Values from experiment

[measured] ZrOs2 (C14, P63/mmc, 12 atoms per cell): unit-cell volume = 199 Å³
[measured] MnGa2S4 (C2/c, 84 atoms per cell, diffraction): unit-cell volume = 1744 Å³
[measured] Lu6Ni2Sn (Immm, Z = 4, diffraction): unit-cell volume = 823.6 Å³
[measured] Li2MgSnSe4 (orthorhombic diamond-like, Pmn21, 16 atoms per cell, single crystal, 296.15 K, single-crystal XRD): unit-cell volume = 405.9 Å³
[measured] V3Si (beta-tungsten type, Pm-3n, Z = 2, single crystal, cubic phase, low temperature above 21 K transformation, x-ray diffraction): unit-cell volume = 105 Å³
[measured] TlGd3C (cubic antiperovskite, Pm-3m, 5 atoms per cell): unit-cell volume = 120.9 Å³
[measured] V3B4 (Immm, 14 atoms per cell, 295 K, diffraction): unit-cell volume = 120.7 Å³
[measured] H6C3SN (P21/c, 44 atoms per cell, 293 K, diffraction): unit-cell volume = 413.8 Å³